NaHSeO4 (sodium hydrogen selenate) (P2_1/c, #14) by r2SCAN → Na rms displacement from equilibrium along a, ⟨u_a²⟩^(1/2), at 298 K 0.134 Å, rms displacement of Na along the b axis at 298 K 0.138 Å, root-mean-square displacement of sodium along the c axis at 298 K 0.136 Å, H rms displacement from equilibrium along a, ⟨u_a²⟩^(1/2), at 298 K 0.186 Å, rms displacement of H along the b axis at 298 K 0.147 Å, root-mean-square displacement of hydrogen along the c axis at 298 K 0.188 Å
RbPd2 (Fd-3m, #227) by PBEsol → net magnetization 0.00 μB/atom
Sc4SeS3 (Cmmm, #65) by r2SCAN → Im ε_inter at ħω = 0.5 eV 22, Im ε_inter at ħω = 0.75 eV 52, Im ε_inter at ħω = 1 eV 28, Im ε_inter at ħω = 1.25 eV 15, Im ε_inter at ħω = 1.5 eV 8.5, Im ε_inter at ħω = 2 eV 4.7
Ru2HfSi (Fm-3m) by r2SCAN → B/G 2.02, longitudinal sound velocity v_L 5.92 km s⁻¹, transverse wave speed c_T 3.23 km s⁻¹, average acoustic velocity 3.60 km s⁻¹, Debye temperature 440 K, minimum lattice thermal conductivity κ_min 1.2 W/m·K
CsSnS3, (110) thin film, about 7 Å thick, with oxygen in place of the outermost sulfur by r2SCAN → ionization potential 4.85 eV
LiCuGeS3 (P21/m) by r²SCAN+rVV10 → electron effective mass along the b axis 0.18 m_0, effective electron mass at 22° to the [101] direction 0.54 m_0, effective electron mass at 4° to the [10−1] direction 4.4 m_0
Cd2HgSeTe2 (P1, #1) by r²SCAN+D3(BJ) → calculated E_gap 0.50 eV
NiO2 (R-3m), sheet, 1 layer by LAK → effective mass of electrons 0.93 m_0
RbPt2Se3 (R-3m, #166) by r²SCAN+rVV10 → B/G 1.99, longitudinal sound velocity v_L 2.73 km s⁻¹, transverse wave speed c_T 1.50 km s⁻¹, average acoustic velocity 1.67 km s⁻¹, Debye temperature 167 K, minimum lattice thermal conductivity κ_min 0.36 W/m·K
CaNiAs (P63/mmc) by r2SCAN → calcium electric field gradient (V_zz) -0.98 ×10²¹ V/m², calcium electric field gradient (EFG) asymmetry parameter 0.00, Ca quadrupolar coupling constant C_Q (absolute value) 0.971 MHz, frequency of the uppermost Ca NQR line 0.208 MHz, arsenic electric field gradient (V_zz) 1.02 ×10²¹ V/m², arsenic electric field gradient (EFG) asymmetry parameter 0.00
Al4PAs2Sb (I-42m, #121), +1% uniaxial strain parallel to [100] by PBEsol → lowest q = 0 optical phonon frequency ν_opt (minus sign if imaginary) 84.56 cm^-1, average lattice thermal conductivity at 300 K 30.36 W/m·K, κ_L perpendicular to c at 300 K 31.39 W/m·K, c-axis κ_lat at 300 K 28.29 W/m·K, isotropic average of the lattice thermal conductivity tensor at 300 K in the absence of isotopic disorder 30.76 W/m·K
beta-silicon nitride, Si vacancy complexed with the O interstitial by HSE06 (remark: v_Si–O_i(+2) can rearrange into a lower defect; v_Si–O_i can rearrange into a lower defect) → total magnetic moment in charge state +2 0 μ_B
Ca2CdTe3 (Immm, #71) by PET-OMAD-S (machine-learned potential) → bulk modulus K 39 GPa
Ce4N2Se3 (Pnma, #62) by r2SCAN → cell volume per atom 24.3 A^3/atom
BiInS2 (C2/m) by HSE06 → calculated E_gap 0.00 eV
CeIr2B2 (Fddd, #70) by r2SCAN → boron electric field gradient (V_zz) 1.20 ×10²¹ V/m², boron electric field gradient (EFG) asymmetry parameter 0.96, B quadrupolar coupling constant C_Q (absolute value) 1.17 MHz, frequency of the uppermost B NQR line 0.671 MHz
Tl3AsS4 (Pnma, #62) by LDA → cell volume per atom 25.0 A^3/atom; vs observed: volume 27.39 Å³/atom (diffraction)
Hf5Al2C3 (R-3m, #166) by r2SCAN (remark: without LO-TO splitting) → highest Γ-point phonon frequency 625 cm^-1
Y3Sc2 (R-3m) by r2SCAN (remark: metallic, and in good metals electrons carry most of the heat) → B/G 1.65, longitudinal sound velocity v_L 4.42 km s⁻¹, transverse wave speed c_T 2.56 km s⁻¹, average acoustic velocity 2.84 km s⁻¹, Debye temperature 272 K, minimum lattice thermal conductivity κ_min 0.55 W/m·K
SrCaMnTiO6 (Pma2, #28) by r²SCAN+U → titanium electric field gradient (V_zz) 3.62 ×10²¹ V/m², titanium electric field gradient (EFG) asymmetry parameter 0.20, Ti quadrupolar coupling constant C_Q (absolute value) 21.6 MHz, frequency of the uppermost Ti NQR line 4.61 MHz
MgBeTe2 (I-42d), electrons by r²SCAN + spin-orbit coupling → Seebeck coefficient (1e+18 cm⁻³ doping, 900 K) -541 μV/K, Seebeck coefficient (1e+19 cm⁻³ doping, 900 K) -346 μV/K, Seebeck coefficient (1e+20 cm⁻³ doping, 900 K) -182 μV/K
CaSn2I6 (R-3m) by r²SCAN+rVV10 → E_form -0.96 eV atom⁻¹
ScTiIn2 (P4/mmm, #123) by r2SCAN → real relative permittivity (n² − k²) at 633 nm 3.8, imaginary part of the dielectric constant at a wavelength of 633 nm 16
Ru2GaAl (Fm-3m, #225) by HISS → density of states within about 0.2 eV of the Fermi energy 0.568 states/eV per atom, Fermi velocity averaged over the Fermi surface 6.879 10⁵ m/s